First-principles data

compound	space group	case	observed	method	remark	result
NaRh2(P2O7)2	P-1	-	-	r²SCAN	-	average Bader volume per Na atom 9.8 Å³; average Bader volume per Rh atom 11.1 Å³; average Bader volume per P atom 2.8 Å³; average Bader volume per O atom 14.6 Å³
TiP-type HfAs	-	-	-	PBEsol + SOC	-	plasma energy ħω_p along a 2.8 eV; plasma energy along the c axis 2.0 eV
Sc2Cu	Cmcm	-	-	r²SCAN	-	reflectance at 450 nm 43 %; reflectance at 550 nm 50 %; reflectance at 633 nm 50 %; reflectance at 650 nm 51 %
amorphous Si51Al49 oxynitride with 31% N	-	-	-	r2SCAN+rVV10	a learned potential made the glass	high-frequency relative permittivity (ε∞) 3.05; εs 7.82
AlGaO3	C2/c	+1.6% biaxial strain in the (001) plane	-	SOGGA	-	orientationally averaged effective hole mass (harmonic average) 2.055 m_e
hcp Ru	P63/mmc	-	linear thermal expansion coefficient = 6.4 10⁻⁶/K (polycrystal, 298 K, CRC Handbook value)	r²SCAN	-	αV/3 at 100 K 3.4 ppm/°C; αV/3 at 200 K 5.6 ppm/°C; αV/3 at 300 K 6.2 ppm/°C; αV/3 at 400 K 6.4 ppm/°C; αV/3 at 500 K 6.6 ppm/°C; αV/3 at 700 K 6.7 ppm/°C
Ca3Cu4Sb4	P-3m1	-	-	r²SCAN	-	reflectance at 450 nm 39 %; reflectance at 550 nm 46 %; reflectance at 633 nm 41 %; reflectance at 650 nm 39 %
P6_3/mmc AuSn(10-11) contact on Fm-3m GeTe(100)	-	-	-	r2SCAN+rVV10 with HSE06 band edges	this method failed a lab check: a barrier's change between two metals on one substrate	φBn 0.35 eV; φBp -0.07 eV